Computed values

wurtzite BeO (P63mc), vacancy of O next to a vacancy of O
functional: HSE
transition level above valence band (+2/+1): 4.01 eV
transition level below conduction band (+2/+1): 5.57 eV
transition level above valence band (+1/0): 4.15 eV
transition level below conduction band (+1/0): 5.42 eV
transition level above valence band (0/-1): 7.80 eV
transition level below conduction band (0/-1): 1.78 eV

HgCsBrI2(001) slab (P2_1/m), thickness t = 8.2 Å
functional: HSE
surface electron affinity: 3.07 eV

TaY3O7(001) slab (Cmcm), terminated by 2 O over YTa, from the bulk band edges
functional: r²SCAN
surface electron affinity: 1.98 eV

olivine-type GdNaGeO4
functional: r²SCAN
Neel temperature: 0.58 K
mean field temperature: 0.86 K
Curie Weiss temperature: -0.99 K
magnon bandwidth: 0.067 meV
fastest magnon speed: 0.031 km/s
slowest magnon speed: 0.02 km/s

Ni2LaB2C (I4/mmm)
functional: r²SCAN
unscreened plasma energy of free electrons: 4.57 eV
least unscreened plasma energy over polarisations: 3.81 eV
lowest plasmon: 13.89 eV
sunlight absorbed by an opaque piece: 47 %
daylight through a 10 nm film: 19 %
width of hyperbolic range: 0.23 eV

VZnAg2Te4 (I-4)
functional: r²SCAN
lowest optical phonon at the zone centre (negative if imaginary): 33.13 cm⁻¹

Ag2Cr3TaS8 (R-3m)
functional: r²SCAN
volume: 19.3 Å³ per atom

ZnCu3Ca3 (C2/m)
functional: r²SCAN
shear modulus: 19.5 GPa
Young's modulus: 51.3 GPa
Poisson ratio: 0.32
density: 4.08 g/cm³
hydrostatic bulk modulus: 46.3 GPa
universal anisotropy index: 0.37

C8H20I4N2O2Pb (C2/c)
functional: r2SCAN+rVV10
electrons per atom (filled shells, Pb 6p): 1.6
band centre from the valence band top (filled shells, Pb 6p): -3.39 eV
electrons per atom (filled shells, C 2p): 2.8
band centre from the valence band top (filled shells, C 2p): -6.24 eV
electrons per atom (filled shells, O 2p): 4.2
band centre from the valence band top (filled shells, O 2p): -4.30 eV

NiY (P6_3/mmc)
functional: r2SCAN+rVV10
energy of formation: -0.29 eV per atom

Sr2Sn2Bi (P4/mbm)
functional: r2SCAN+rVV10
shear modulus: 19.0 GPa
Young's modulus: 49.3 GPa
Poisson ratio: 0.30
density: 6.24 g/cm³
hydrostatic bulk modulus: 40.9 GPa
universal anisotropy index: 1.8

Li4(BH4)(NH2)3 (I213)
functional: r²SCAN
remark: without LO-TO splitting
top optical phonon: 3497 cm⁻¹

ordered In0.25Ga0.75Sb (P-43m)
functional: evGW@r2SCAN
theoretical band gap: 0.58 eV
lab value: In0.25Ga0.75Sb (alloy, F-43m): band gap = 0.5 eV (polycrystal, 300 K, electrical and optical)

Y3AlN (Cmcm), (110) surface, 13.6 Å film
functional: r²SCAN
work function: 2.79 eV

ThMn2GaGe (I4mm), double counting: fixed, kelvin: 600
functional: r2SCAN+DMFT at 600 K with a fixed double counting
magnetic ions' share of the states at the poorer edge of the gap by DMFT, taken as 0 if there is no gap or a wide band sets it: 0.00 %

Hg2MgO3 (Pmm2)
functional: GGA-PBEsol
lowest optical phonon at the zone centre (negative if imaginary): 18.12 cm⁻¹

Ag2MgSb (I4/mmm)
functional: r²SCAN
volume: 20.0 Å³ per atom

Ti15ZrSr8Ba8O48 (I4mm)
functional: r2SCANh
theoretical band gap: 3.14 eV

La4O3N (Cmmm)
functional: r²SCAN
unscreened plasma energy of free electrons: 5.39 eV
least unscreened plasma energy over polarisations: 5.18 eV
lowest plasmon: 2.56 eV
width of clear window above plasmon: 0.34 eV
plasmonic quality −ε1/ε2 at 633 nm: 2.9
sunlight absorbed by an opaque piece: 28 %

Mg3S2Se(010) slab (Immm), thickness t = 5.3 Å
functional: r²SCAN
surface energy: 0.40 J/m²

MoErRa2O6 (Fm-3m)
functional: r²SCAN
remark: doubtful: the cell isn't fully relaxed
volume: 15.1 Å³ per atom

SnCo (P2_1/c)
functional: GGA-PBEsol
remark: doubtful: the average over energy may be far from the value at the Fermi level itself, and can even change the other way
density of states within about 0.4 eV of the Fermi level: 0.540 states/eV per atom

Ag3GeBr2F6 (C2/m)
functional: r²SCAN
net moment: 0.06 μB per atom

LiMgPdSn-type CoFeVSi
functional: DFT-LDA
volume: 10.6 Å³ per atom

VCrMn4Co6B6 (Pmm2)
functional: r²SCAN
bulk modulus: 241 GPa

CuIn3S4 (R3m)
functional: r²SCAN
net moment: 0.00 μB per atom

CrLiGe2O6 (P2_1/c)
functional: vdW-DF2
volume: 11.7 Å³ per atom
lab value: volume = 10.79 Å³/atom (295 K, diffraction)

ZnRuSi4 (I4/mcm)
functional: r²SCAN
field gradient Vzz (Ru): 1.08 ×10²¹ V/m²
field gradient's asymmetry (Ru): 0.00
quadrupole coupling size (Ru): 12.0 MHz
highest NQR line (Ru): 3.60 MHz
field gradient Vzz (Zn): -9.39 ×10²¹ V/m²
field gradient's asymmetry (Zn): 0.00

Zn5Au6Mg (Cmmm)
functional: r²SCAN
theoretical band gap: 0.00 eV

LuPd2Sn (Fm-3m)
functional: r²SCAN
nearest neighbours (Lu–Pd): 2.89 Å
nearest neighbours (Pd–Sn): 2.89 Å

Ni3CoZr2Ge3 (Amm2), -1% equibiaxial strain in (001)
functional: r2SCAN+SOC
density of states within about 0.2 eV of the Fermi level: 0.596 states/eV per atom
energy relative to the unstrained cell: 3.179 meV/atom
mean in-plane stress, positive in tension: -3.635 GPa

V2Fe5 (I4/mmm)
functional: r2SCAN+SOC
orbital moments (spins along c, V): -0.017 μB
orbital moments (spins along a, V): -0.020 μB